Simulation summary

According to HSE06, TiYNaO₄ (P-42₁m, #113) has a theoretical E_gap of 4.26 eV.
According to HSEsol, a sheet of MgCl2 has a theoretical E_g (direct) of 7.376 eV.
At the PBE+D3(BJ) level, a sheet of ReSSe (P-3m1) (4 layers) shows a cleavage energy of 0.78 J/m2.
At the PBE+D3(BJ) level, halite (sodium chloride) (at 8 GPa) shows a V/N of 18.2 Å^3/atom. Experiment gives NaCl (Fm-3m) at ambient pressure a volume of 22.19 Å³/atom (diffraction).